DFT results

Crystal; Symmetry; Case; Method; Remark; Result; measured
CuAs3O8; C2/m; -; DFT (r2SCAN); -; "lattice constant a 8.058 Å; lattice constant b 5.282 Å; lattice constant c 7.385 Å; density 4.441 g/cm³; mean distance to the nearest neighbour 1.721 Å; β of the conventional cell 97.83 °"; -
SrSi7N10; Pc; -; DFT (r2SCAN); -; "rms displacement along one axis at 0 K (Sr) 0.054 Å; rms displacement along one axis at 0 K (Si) 0.039 Å; rms displacement along one axis at 0 K (N) 0.051 Å"; -
LaMoN3; Ama2, #40; -; r2SCAN shifted to the HSE06 gap; -; "refractive index at 589 nm (along a) 3.22; refractive index at 589 nm (along b) 2.90; refractive index at 589 nm (along c) 2.96"; -
ZrTiCl4F2; I4/mmm, #139; -; DFT (PBEsol); -; formation energy -2.24 eV per atom; -
CaBi2O6; P42/mnm, #136; hole carriers; r2SCAN + SOC; The undoped crystal's own electrons and holes change the coefficient by 10 μV/K or more up to 10¹⁹ per cm³ at 300 K, up to 10²⁰ at 600 K and up to 10²¹ at 900 K, and the second set's often at heavier doping and lower temperature too. Those values, of which some even have their sign reversed, hang on the gap, and on giving electrons and holes the same relaxation time. r2SCAN usually makes a gap too narrow. HSE06 gives these bands a gap of 0.99 eV; "Seebeck coefficient at 900 K (doping 1e+18 per cm³) -121 μV/K; Seebeck coefficient at 900 K (doping 1e+19 per cm³) -115 μV/K; Seebeck coefficient at 900 K (doping 1e+21 per cm³) 151 μV/K"; -
V2O5; Cc, #9; conduction electrons; r2SCAN + SOC; -; "Seebeck coefficient at 600 K (doping 1e+18 per cm³) -662 μV/K; Seebeck coefficient at 600 K (doping 1e+19 per cm³) -464 μV/K; Seebeck coefficient at 600 K (doping 1e+20 per cm³) -270 μV/K; Seebeck coefficient at 600 K (doping 1e+21 per cm³) -103 μV/K"; -
A-La2O3; -; H(i)–O(i) center; PBE0; -; "binding energy (positive if they attract) (H_i(+1) + O_i(0) → H_i–O_i(+1)) 0.00 eV; binding energy (positive if they attract) (H_i(+1) + O_i(-2) → H_i–O_i(-1)) 0.89 eV"; -
Sc6Pt5Zn; Immm, #71; -; DFT (r2SCAN); -; "interband ε2 (3 eV) 4.6; interband ε2 (5 eV) 16"; -
BaAu2SnS4; C2221; F on S's site, site 8c at 0.22 0.32 0.01; hybrid DFT (HSE06); further charges may be stable; "transition level above valence band (+1/-1) 0.67 eV; transition level below conduction band (+1/-1) 0.81 eV"; -
YNiRuGa2; I-4m2, #119; -; DFT (r2SCAN); -; resistivity times mean free path along worst axis 16.2 ×10⁻¹⁶ Ω m²; -
ZrAl3-type Pd3In; I4/mmm; -; DFT (r2SCAN); -; "resistivity rise at 300 K 0.35 % per K; resistivity at 77 K 1.6 μΩ cm; resistivity of 8nm wire along best of three axes at 300 K 45 μΩ cm; current weighted mean free path at 300 K 37 nm; Drude lifetime at 300 K 54 fs; electronic thermal conductivity by Wiedemann Franz at 300 K 85 W/(m K)"; -
ZnIn2Te3Se; P1; Se vacancy; DD-RSH-CAM; -; "transition level above valence band (+2/0) 0.39 eV; transition level below conduction band (+2/0) 1.50 eV; transition level above valence band (0/-2) 1.67 eV; transition level below conduction band (0/-2) 0.23 eV"; -
Hf3IrPtCuInSnSb; P3m1, #156; -; DFT (r2SCAN); -; bulk modulus 142 GPa; -
NiAg8; I4/mmm, #139; -; PET-OMat-S (machine-learned potential); -; "shear modulus (Hill average) 24.37 GPa; Young's modulus (Hill average) 67.41 GPa; elastic constant C11 137.5 GPa; elastic constant C12 62.90 GPa; elastic constant C13 88.70 GPa; elastic constant C33 111.4 GPa"; -
RuSb2O6; P42/mnm, #136; -; hybrid DFT (HSE06); -; calculated band gap 0.00 eV; -
(101) ScCu2Si2 surface; I4/mmm, #139; outermost layer half a plane of Sc, subsurface Cu; DFT (r2SCAN); -; outer atoms move out from slab middle (Sc) -0.41 Å; -
Ba2GeTe5; Cm, #8; -; hybrid DFT (HSE06); -; "calculated least direct gap 0.83 eV; calculated band gap with spin-orbit coupling 0.61 eV; calculated least direct gap with spin-orbit coupling 0.83 eV"; -
Y3Cu2Zn4; C2/m, #12; -; DFT (r2SCAN); -; "wavelength (dip in reflectance) 410 nm; reflectance (dip in reflectance) 28 %"; -
Tl2Mn3Cl8; C2/m, #12; -; r2SCAN+U+rVV10; -; "energy above hull 40 meV/atom; density 3.99 g/cm³; formation energy with spin-orbit coupling -1.447 eV/atom"; -
RbTlPaBr6; P-31c, #163; -; r2SCAN+rVV10; -; "field gradient Vzz (Rb) 1.91 ×10²¹ V/m²; field gradient's asymmetry (Rb) 0.00; quadrupole coupling size (Rb) 6.17 MHz; highest NQR line (Rb) 3.08 MHz; field gradient Vzz (Tl) 6.26 ×10²¹ V/m²; field gradient's asymmetry (Tl) 0.00"; -
Y2GaSbO7; Imma, #74; -; DFT (r2SCAN); -; "electrons per atom (filled shells, Y 4d) 1.1; band centre from the valence band top (filled shells, Y 4d) -3.01 eV; electrons per atom (filled shells, Ga 4s) 0.5; band centre from the valence band top (filled shells, Ga 4s) -5.44 eV; electrons per atom (filled shells, Ga 4p) 0.7; band centre from the valence band top (filled shells, Ga 4p) -3.48 eV"; -
Ba2PCl; R-3m; -; DFT (r2SCAN); -; volume 35.6 Å³ per atom; volume = 35.15 Å³/atom (diffraction)
HfZrO4; Pc, #7; Mg(Hf)–Si(Hf) center, ordered mixed crystal; hybrid DFT (HSE06); the host may rearrange around Mg_Hf–Si_Hf(0); net spin moment (charge 0) 0 μB; -
magnetoplumbite-type SrFe12O19; -; -; B3LYP; -; calculated band gap 2.69 eV; smallest direct gap = 1.7 eV